DFT results

Within DD-r2SCANH with spin-orbit coupling, orthorhombic CaZrO3 (Pnma) is found to have a computed band gap of 6.65 eV.
Within HSE06, La3Mn2Si2N3 (I4/mmm) is found to have a computed band gap of 0.00 eV.
Within r2SCAN, KNa11 (P6/mmm) is found to have a computed band gap of 0.00 eV.
orthorhombic CsLi2Cl3 (Pbcn) was studied in HSE06, where its computed band gap equals 6.89 eV.
monoclinic BaSe2S (Cc) was studied in HSE06, where its computed band gap equals 2.55 eV.
monoclinic CsH2AsO3S (Cm) was studied in HSE06, where its computed band gap equals 4.89 eV.
Within r2SCAN, Zr3Pd4Zn2 (C2/m) is found to have a computed band gap of 0.00 eV.
Within HSE06, hexagonal LaYH2Cl4 (P-6m2) is found to have a computed band gap of 5.25 eV.
Within HSE06, monoclinic Cs2Ag3Cu3Ge8Si6S24 (P2) is found to have a computed band gap of 3.06 eV.
Within HSE06, rhombohedral BaAg6Cl12 (R-3) is found to have a computed band gap of 0.00 eV.
Within HSE06, trigonal RbIn11(PF6)12 (P-3m1) is found to have a computed band gap of 5.75 eV.
Within HSE06 with spin-orbit coupling, Ca3MgTe4 (I4/mmm) is found to have a computed band gap of 1.33 eV.
cubic BaCoIn3 (Pm-3m) was studied in HSE06, where its computed band gap equals 0.00 eV.
Within r2SCAN+rVV10, triclinic PdS2 (P-1) is found to have a computed band gap of 0.83 eV. As measured, PdS2 (Pbca) has a band gap of 0.7 eV.
orthorhombic GaAlS3 (Cmc2_1) was studied in PBE0, where its computed band gap equals 4.21 eV.
Within HSE12, tetragonal Nb3Mn (P4/nmm) (remark: not the ground state) is found to have a computed band gap of 0.00 eV.
triclinic Fe3Ga2Si3 (P-1) was studied in HSE06, where its computed band gap equals 0.33 eV.
HgPbSe2 (P-4m2) was studied in r2SCAN50, where its computed band gap equals 3.09 eV.
Within HSE06, monoclinic Th(SO4)(TeO3) (P2_1/c) is found to have a computed band gap of 5.90 eV.
GeSiSe3 (C2/m) was studied in GW (G₀W₀@r2SCAN), where its computed band gap equals 1.92 eV.
tetragonal Rb2KV2F7 (I4/mmm) was studied in HSE06, where its computed band gap equals 3.40 eV.
Within HSE06, trigonal LiTl2RuCl6 (P-3m1) is found to have a computed band gap of 1.89 eV.
Within DD-r2SCANH with spin-orbit coupling, monoclinic InB3O6 (C2) is found to have a computed band gap of 7.62 eV.
Within HSE06, Fr3OsH7 (Fmm2) is found to have a computed band gap of 2.96 eV.